* 1T'-MoTe₂: r2SCAN+rVV10 highest mode slope -0.9 cm-1/GPa, highest mode Gruneisen parameter -0.08, least Gruneisen parameter of modes from 50 cm-1 -0.17, bulk modulus 26 GPa; vs measured: bulk modulus 24 GPa (1T' monoclinic, high-pressure XRD equation of state)
* NaBr(100) (Fm3̄m)/Ba₃In₂O₆(001) (I4/mmm) heterostructure: r2SCAN+rVV10 with HSE06 band edges valence offset (film less substrate) -0.228 eV, conduction offset (film less substrate) 2.99 eV
* Ge1 Pt1 S2 Se1 (space group C2/m, no. 12): r2SCAN+rVV10 rms displacement along one axis at 0 K (Pt) 0.033 Å, rms displacement along one axis at 0 K (Ge) 0.042 Å, rms displacement along one axis at 0 K (Se) 0.041 Å, rms displacement along one axis at 0 K (S) 0.052 Å
* Al1 Ga2 Mg3 (space group Ibam, no. 72): DFT-r2SCAN interband ε2 (0.5 eV) 49, interband ε2 (0.75 eV) 37, interband ε2 (1 eV) 25, interband ε2 (1.25 eV) 24, interband ε2 (1.5 eV) 31, interband ε2 (2 eV) 56
* As1 Cd1 Ga2 O7 P1 (space group R3, no. 146): DFT-r2SCAN volume 15 Å³ per atom
* Ca5Sn2As6 (space group Pbam): r2SCAN+rVV10 (remark: without LO-TO splitting) highest zone-center phonon 254 cm⁻¹
* Ge1 Hf2 (space group I4/mcm, no. 140): DFT-HSE06 volume 19 Å³ per atom
* Ba1 O6 Pt1 Pu1 (space group P3̄1c, no. 163): DFT-r2SCAN sizes of spin moments (with spin-orbit coupling, Pu) 1.96 μB, net spin moment (with spin-orbit coupling) 1.90 μB per formula unit
* AlP(100) (F4̄3m)/GaP(100) (F4̄3m) heterostructure, coincidence cell 2: r2SCAN+rVV10 valence offset (film less substrate) -0.61 eV; vs measured: the interface of AlP with GaP (zincblende): valence band offset 0.55 eV (GaP's edge is the higher)
* Nb1 S2 (space group R3̄m, no. 166): r2SCAN+rVV10 quadrupole coupling size (S) 2.63 MHz, highest NQR line (S) 1.32 MHz
* Nb1 Pt1 (space group P2/m, no. 10): DFT-r2SCAN shortest distance from Nb to its first shell of neighbours 2.796 Å, longest distance from Nb to its first shell of neighbours 2.998 Å
* O5 P1 V1 (space group P4/n, no. 85), vanadium interstitial: r2SCAN+rVV10 with HSE06 band edges (remark: further charges may be stable) transition level below conduction band (+5/+4) 2.69 eV, transition level above valence band (+4/+3) 1.40 eV, transition level below conduction band (+4/+3) 1.70 eV, transition level above valence band (+3/+2) 1.50 eV, transition level below conduction band (+3/+2) 1.60 eV
* Cd1 Pb2 Se1 Te2 (space group P3m1, no. 156), (112̄0) surface plane, 10.9 Å film: HISS theoretical band gap 1.7 eV
* ordered In₀.₅Al₀.₅Te (space group I4/mcm, no. 140), (110) surface plane: DFT-r2SCAN (remark: may be polar) surface energy 0.4 J/m²
* Ca5Se4Te (space group Immm): DFT-HSE06 (remark: without LO-TO splitting) highest zone-center phonon 241 cm⁻¹
* Mn1 O8 P2 Zn2 (space group P2₁/c, no. 14): r2SCAN+U electrons per atom (filled shells, Zn 3d) 9.9, band centre from the valence band top (filled shells, Zn 3d) -5.28 eV, electrons per atom (filled shells, Mn 3d) 5.2, band centre from the valence band top (filled shells, Mn 3d) -2.00 eV, electrons per atom (filled shells, P 3p) 1.0, band centre from the valence band top (filled shells, P 3p) -6.34 eV